First-principles data

[r2SCAN with HSE06 band edges] CdGaON (Pca2_1, #29), point defect Li(Cd), atomic chemical potentials pinned by the products of host decomposition: defect formation energy at the valence band maximum (q = 0) = 2.50 eV, defect formation energy at the valence band maximum (q = -1) = 3.33 eV
[r²SCAN] Ba2Sr2Ca3 (P-1), (100) surface, 7.7 Å film: work function φ = 2.49 eV
[r²SCAN] TaV2Rh (Ama2): shortest V–V bond length = 2.43 Å, shortest Ta–V distance = 2.45 Å, shortest V–Rh distance = 2.70 Å
[r²SCAN] LaNi2B (P6_222, #180): small-sphere absorption in water over the 400–700 nm range = 14 μm²/μm³, small-sphere absorption in water over the 700–1350 nm range = 4.0 μm²/μm³
[r²SCAN] Ta2WMoC4 (Pmm2): electrical resistivity at 300 K = 81.5 μΩ-cm
[HSE06] rhombohedral barium metatitanate, (10-10) biaxial strain, ε = +3%: calculated band gap = 3.97 eV; vs experiment: unstrained BaTiO3 (perovskite, P4mm): band gap = 3.22 eV
[HSE06] TlNpO3(TeO3) (P1, #1): calculated band gap = 2.62 eV
[r²SCAN] Ni3Cu (Imm2, #44): electric field gradient (EFG) Vzz at copper nuclei = 0.58 ×10²¹ V/m², EFG asymmetry parameter η at the Cu site = 0.73, Cu quadrupolar coupling constant CQ (absolute value) = 3.10 MHz, highest Cu NQR frequency = 1.68 MHz
[Boltzmann equation in PET-MAD, on a structure that the potential relaxed and DFT didn't] RuBeSi (I4mm), temperature: 300, grain: 20: mean ratio of phonon linewidth to phonon frequency at 300 K from the Boltzmann equation with MLIP force constants = 0.80 %, coherence (tunnelling) conductivity normalised to total κL at 300 K (BTE, MLIP force constants) = 0.00 %, Γ_4ph/Γ_total of heat-carrying modes (300 K, BTE, ML potential) = 3.0 %, phonon mean free path at which the normalized cumulative κL reaches 0.5 (BTE with an MLFF, T = 300 K) = 25.9 nm
[r²SCAN] RhAg2Au8 (C2/m, #12): number of 4d electrons per rhodium atom in filled states = 8.6, centroid of the occupied Rh 4d PDOS (EF = 0) = -1.42 eV, number of 4d electrons per silver atom in filled states = 9.8, centroid of the occupied Ag 4d PDOS (EF = 0) = -4.54 eV, number of 5d electrons per gold atom in filled states = 9.8, centroid of the occupied Au 5d PDOS (EF = 0) = -4.27 eV
[r²SCAN] La2O2(SeO4) (C2/c, #15), evaluated at temperature T = 600 K: phonon frequency at which cumulative κ_lat reaches 50% of the total = 60 cm⁻¹, phonon frequency at which cumulative κ_lat reaches 90% of the total = 292 cm⁻¹
[HSE06] Ge2SeS (P21/m): calculated band gap = 1.54 eV; vs experiment: Ge2SeS (alloy, Pnma): band gap = 1.28 eV (optical absorption)
[PBEsol] Rb2HfClBr5 (I4mm): relative permittivity εr (electronic contribution, averaged over directions) = 3.434, static refractive index n(0) averaged over directions = 1.853, optical birefringence (extraordinary minus ordinary) = -0.030
[HSE06] Sc2InGa2N5 (C2/m, #12) (remark: doubtful): mh* (harmonic average over directions) = 0.504 m0
[r2SCAN+rVV10 with HSE06 band edges] InGaAs2(100) [P-4m2] [zincblende (110)] on Ga2O3(100) [C2/m], fit 2: VBO (InGaAs2 relative to Ga2O3) = 2.91 eV, CBO (InGaAs2 relative to Ga2O3) = -0.696 eV
[r2SCAN+U] potassium monoferrite (KFeO2) (Immm, #71): calculated band gap = 3.05 eV
[r²SCAN] Ba4LaO5 (I4), (110) surface, ending in Ba over O: outward displacement of the outermost Ba atoms relative to the slab centre = 0.03 Å
[r2SCAN with HSE06 band edges] AgCuGa2O4 (P-6m2, #187), point defect V(Ag), optimal growth conditions for forming the defect (remark: further charges may be stable): defect formation energy E^f for a mid-gap Fermi level = 0.57 eV
[r²SCAN] Sr6SnO8 (Fm-3m, #225), evaluated at temperature T = 600 K: phonon frequency at which cumulative κ_lat reaches 50% of the total = 52 cm⁻¹, phonon frequency at which cumulative κ_lat reaches 90% of the total = 152 cm⁻¹
[r²SCAN] ScPt2Al4 (Pnma, #62): number of 3d electrons per scandium atom in filled states = 1.9, centroid of the occupied Sc 3d PDOS (EF = 0) = -1.96 eV, number of 5d electrons per platinum atom in filled states = 9.0, centroid of the occupied Pt 5d PDOS (EF = 0) = -4.40 eV, number of 3p electrons per aluminum atom in filled states = 2.2, centroid of the occupied Al 3p PDOS (EF = 0) = -3.74 eV
[r²SCAN] Li4Be3(PO4)3Cl (P-43n, #218): powder SHG coefficient = 0.39 pm/V, maximum SHG coefficient d for parallel pump and harmonic polarizations = 0.53 pm/V, refractive index n = 1.553, Miller's delta = 0.138 pm/V
[r2SCAN + SOC] BaSnGe3O9 (P-6c2, #188): hole-band spin splitting = 7 meV, energy separation of the spin-split conduction bands = 0.00 meV
[r2SCAN+rVV10] Li2Ba2ThS5 (C2/m, #12): elastic stiffness constant C44 = 29.7 GPa, elastic stiffness constant C55 = 21.4 GPa, elastic stiffness constant C66 = 34.1 GPa, elastic stiffness constant C15 = 2.2 GPa, elastic stiffness constant C25 = -0.1 GPa, elastic stiffness constant C35 = 4.0 GPa
[r²SCAN] CuAu-ordered Ga2AsP (P-4m2, #115): static k value = 12.3